Simulation summary

Crystal	Symmetry	System	observed	Theory	Remark	Result
HfMgO5Si	No. 9	-	-	MACE-MPA-0 (machine-learned potential)	-	bulk elastic modulus 109 GPa
NO5Sc6	No. 12	-	-	DFT (r2SCAN)	-	mean Bader charge on scandium atoms 1.66 e; mean Bader charge on oxygen atoms -1.57 e; mean Bader charge on nitrogen atoms -2.11 e
BiO6TeY	No. 163	-	-	r2SCAN shifted to the HSE06 gap	-	direct absorption onset at α = 1 μm⁻¹ 3.63 eV; calculated optical absorption onset relative to E_g 0.17 eV; direct absorption onset at α = 10 μm⁻¹ 4.15 eV; absorption coefficient at 589 nm from direct transitions 0.00 per μm; η_max of an ideal 0.5 μm thick solar cell (direct transitions only) 0.9 %
(10-12)-oriented Hf2Pd3Zn surface	No. 164	-	-	DFT (r2SCAN)	-	electron work function 4.0 eV
RhS2Te	No. 12	biaxial ε_∥ = +0.8%, (001) plane	-	hybrid DFT (HSE06)	without LO-TO splitting	highest optical phonon frequency at Γ 370 cm^-1
CeRhAs	Pnma	-	volume 19.92 Å³/atom (diffraction)	DFT (r2SCAN)	-	mean atomic volume 20 A^3/atom
BaO7Te3	No. 14	-	-	r2SCAN, without spin-orbit coupling, over all directions	-	m_e* 2.65 m_0
Ag2Ga5Mg5	No. 12	-	-	DFT (r2SCAN)	-	occupation n_4d per Ag atom 9.8; occupied Ag 4d band center relative to the Fermi level -5.81 eV; occupation n_4s per Ga atom 1.5; occupied Ga 4s band center relative to the Fermi level -6.40 eV; occupation n_4p per Ga atom 2.9; occupied Ga 4p band center relative to the Fermi level -3.06 eV
La2NpRb3Te6	No. 12	-	-	r2SCAN+rVV10	-	m_e* 0.62 m_0
B6O	No. 63	-	-	DFT (r2SCAN)	-	electron mass parallel to the b-axis 0.30 m_0; c-axis electron effective mass 0.38 m_0; electron effective mass along [100] 0.39 m_0
hexagonal elpasolite AlCs2F6Na	No. 166	-	-	DFT (r2SCAN)	-	bulk elastic modulus 41 GPa
O8SiZr3	No. 121	-	-	the Bethe-Salpeter equation (on r2SCAN's bands)	-	BSE binding energy of the lowest singlet exciton 0.901 eV; ΔE_ST 35.6 meV; f_osc (first bright exciton, optimal polarization) 0.3 per nm³; total oscillator strength f_tot of the first bright exciton 0.19 per nm³; energy difference ΔE between the first non-dark singlet state and the lowest singlet state 322 meV; energy of the first bright exciton relative to the lowest singlet exciton 324 meV
Ti2V5W5	No. 156	Ta substituting for vanadium (Ta(V)) (next to 2 Ti, 3 V and 9 W), on 1 of 15 sublattice sites	-	SevenNet-l3i5 (machine-learned potential)	-	substitution energy -0.1 eV
CoNiS4	No. 10	-	-	r2SCAN+rVV10	-	interband imaginary permittivity ε″ at 3 eV 14; interband imaginary permittivity ε″ at 5 eV 4.8
KMnRuO6	P312	-	-	DFT (r2SCAN)	-	m_e* 6.00 m_0
Sr2Au3In	Fmmm	-	-	DFT (r2SCAN)	-	σ_abs/V for a small spherical nanoparticle in water at λ = 400–700 nm 33 μm²/μm³; σ_abs/V for a small spherical nanoparticle in water at λ = 700–1350 nm 11 μm²/μm³